DFT results

r²SCAN predicts that Nb2AuGa3 (P63/mmc) has a volume-normalised absorption cross-section of a small spherical particle in water over 400–700 nm of 12 μm²/μm³ and a volume-normalised absorption cross-section of a small spherical particle in water over 700–1350 nm of 4.4 μm²/μm³.
HSE06 predicts that La2NiCu (Amm2) (remark: doubtful: it includes the strain energy of another functional's geometry) has a relative energy E_rel (reference: P21/m structure) of 8.58 meV atom⁻¹.
As measured, unstrained Sb2Te3 (R-3m) has a volume of 31.24 Å³/atom (diffraction). r²SCAN predicts that Sb2Te3 (R-3c, no. 167) (under uniaxial strain of -1% in the [1-100] direction) has a cell volume per atom of 39.0 Å³/atom.
r²SCAN predicts that La2Mn3RhP4 (P-4m2, no. 115) has a normalized first moment of the occupied Rh 4d projected density of states about EF of -3.28 eV, a number of 3p electrons per phosphorus atom in filled states of 3.9 and a normalized first moment of the occupied P 3p projected density of states about EF of -4.07 eV.
r²SCAN gives MgZn3Al (P21/m) a mean Bader charge on magnesium atoms of 1.55 e, a mean Bader charge on zinc atoms of -0.71 e and a mean Bader charge on aluminum atoms of 0.58 e.
r²SCAN gives La2Rh4ZnSn3 (P-4m2, no. 115) a magnitude of e²qQ/h at the Zn site of 6.29 MHz and a highest ν_NQR(Zn) of 1.89 MHz.
PBEsol gives KLiTlSb (R3m, no. 160) a bulk modulus B of 18 GPa.
r²SCAN gives Mg4Rh5Sn (P4/mmm, no. 123) an ε′(633 nm) of -5.7 and an ε2 at 633 nm of 16.
r²SCAN predicts that Mg2PaOsO8 (Cmmm) has a dNN(Os–O) of 1.81 angstrom, a dNN(Pa–O) of 2.01 angstrom and a dNN(Mg–O) of 2.04 angstrom.
r2SCAN+rVV10 gives BaMg2Sb2 (P-3m1, no. 164) an average phonon frequency of the Ba atoms of 82 cm-1, an average phonon frequency of the Mg atoms of 208 cm-1 and an average phonon frequency of the Sb atoms of 104 cm-1.
r²SCAN gives ScZrGa2 (Amm2) an imaginary part of the dielectric constant due to interband transitions at 3 eV of 12 and an imaginary part of the dielectric constant due to interband transitions at 5 eV of 11.
r²SCAN predicts that Zr8Pt2AgAu (I4/mmm, no. 139) ((100) biaxial strain, ε∥ = -2.4%, ε⊥ = 0) has a N(E) within ~0.4 eV of EF of 0.563 states/eV per atom, a strain-induced change in total energy of 22.26 meV atom⁻¹ and an average in-plane stress (tensile positive) of -7.625 GPa.
MACE-MPA-0 (machine-learned potential) predicts that Hf4RhZn (P4/mmm, no. 123) has a lowest ω_opt(Γ) (< 0 if imaginary) of 58.12 cm-1.
r²SCAN predicts that CoIr4 (R-3m, no. 166) has an electronic density of states N(EF) with SO coupling of 0.89 per eV per atom and a binding energy per atom relative to free atoms (SOC included) of 6.02 eV/atom.
r2SCAN+rVV10 gives Ba2Ag2AsP (P-6m2) (at 300 K) a size of cubic forces relative to harmonic forces in per cent for classical thermal motion of 21, a four-phonon percentage of the total scattering rate of heat-carrying phonons of 11 and a percentage contribution of tunneling to thermal conductivity of 3.
r²SCAN predicts that Sc2NiAg (Fm-3m, no. 225) has a reflectance dip wavelength of 420 nm and a reflectivity at the dip of 34 %.